DFT results

Calculations on Al₂AuTi (P4/mmm) with vdW-DF3-opt1 yield an average volume per atom of 15.6 Å^3/atom. Calculations on ScCu₃S₄ (Cmmm) with r2SCAN yield an average volume per atom of 15.8 Å^3/atom. With r2SCAN, we obtain for Mn3C2 (R-3c) an average volume per atom of 9.5 Å^3/atom. With r2SCAN, we obtain for MgK₂SiO₄ (Pca2₁) an average volume per atom of 14.5 Å^3/atom. Calculations on W2B (I4/mcm) (+3% uniaxial strain along [100]) with SCAN+rVV10 yield an average volume per atom of 12.2 Å^3/atom. Experiment gives unstrained W2B (I4/mcm) a volume of 12.26 Å³/atom (diffraction). With r2SCAN, we obtain for Mn3Cu (P4/nmm) an average volume per atom of 13.9 Å^3/atom. Calculations on CrBa₂O₃F (P4/nmm) with r2SCAN+U yield an average volume per atom of 15.5 Å^3/atom. With PBEsol, we obtain for Co₃W₂ (Fdd2) an average volume per atom of 12.2 Å^3/atom. With HSE06, we obtain for Mg4Ta2Pd3Pt3 (Pmma) (2 + 2 superlattice) an average volume per atom of 15.7 Å^3/atom. With r2SCAN, we obtain for BiMn₂Sc₆ (Immm) an average volume per atom of 22.3 Å^3/atom. Calculations on AuInSTe (R3m) with PET-OMat-S (machine-learned potential) yield an average volume per atom of 30.2 Å^3/atom. With r2SCAN, we obtain for half-Heusler CoMnSb an average volume per atom of 16.7 Å^3/atom. With r2SCAN+rVV10, we obtain for Ni2Al2Se5 (P-3m1) an average volume per atom of 20.9 Å^3/atom. With PBEsol, we obtain for Ga5AlP2Sb4 (P3m1) an average volume per atom of 25.7 Å^3/atom. With r2SCAN+D3(BJ)-ATM, we obtain for Na3InI6 (R-3) an average volume per atom of 36.9 Å^3/atom. With r2SCAN, we obtain for Au₆Y₅La (Cmmm) an average volume per atom of 23.7 Å^3/atom.